Formula  Symmetry  System  experimental value  Functional  Remark  Result
InAsTe3  P21/m  -  -  r2SCANh  -  average volume per atom 31.1 Å^3/atom
monoclinic CuAl2P4O14  P2_1/c, monoclinic  -  -  r²SCAN  -  shear modulus 63.5 GPa; Young's modulus E 150 GPa; Poisson ratio 0.18; ρ 3.10 g/cm3; bulk modulus 77.1 GPa; A_U 0.28
fergusonite YNbO4  C2/c  -  band gap = 4.4 eV (transmittance)  GW (G0W0 from r2SCAN)  -  calculated band gap 5.76 eV
tetragonal indium tantalate  I4_1/a, tetragonal  fixed BiTaO4 cell  -  r²SCAN  -  lowest zone-center optical phonon frequency (negative if imaginary) -42.68 cm-1; ε_∞ (isotropic average) 4.802; n_∞ (orientational average) 2.191; extraordinary minus ordinary refractive index -0.130
orthorhombic Sn6Pd6Ca  Immm, orthorhombic  -  -  r²SCAN  -  (ρλ)_max (worst transport axis) 35.3 ×10⁻¹⁶ Ω m²
hexagonal Al3GaZn2  P6_3/mmc, hexagonal  -  -  r²SCAN  -  absorptive part of the interband relative permittivity at 0.5 eV 250; absorptive part of the interband relative permittivity at 0.75 eV 152; absorptive part of the interband relative permittivity at 1 eV 167; absorptive part of the interband relative permittivity at 1.25 eV 102; absorptive part of the interband relative permittivity at 1.5 eV 62; absorptive part of the interband relative permittivity at 2 eV 26
monoclinic LaRa3O4  C2/m, monoclinic  -  -  r²SCAN  -  ρ 8.50 g/cm3; energy relative to competing phases 77 meV per atom; crystal binding energy relative to isolated atoms 5.12 eV per atom; total DOS at the Fermi energy 0.25 per eV per atom
Fr6H2BrCl3  Cm  +3% biaxial strain in the (100) plane  -  HISS  -  calculated minimum direct band gap 4.002 eV; elastic strain energy 3.495 meV per atom; direction-averaged in-plane stress σ_ip (positive for tension) 0.430 GPa
Cs2SnCl4I2  I4/mmm  -  -  SCAN  -  calculated band gap 1.65 eV
rhombohedral AlSc3O6  R-3, rhombohedral  -  -  r²SCAN  -  distance to the convex hull 0.0 meV per atom; crystal binding energy relative to isolated atoms 6.99 eV per atom; ρ 3.90 g/cm3
monoclinic GaBa2SbO  P2_1/m, monoclinic  temp. 300 K  -  r2SCAN+rVV10  -  phonon frequency below which 50% of the heat is carried 38 cm-1; phonon frequency below which 90% of the heat is carried 94 cm-1
rhombohedral Zn2BiSbO6  R3, rhombohedral  -  -  r²SCAN  without LO-TO splitting  highest-frequency Γ mode without LO–TO splitting 671 cm-1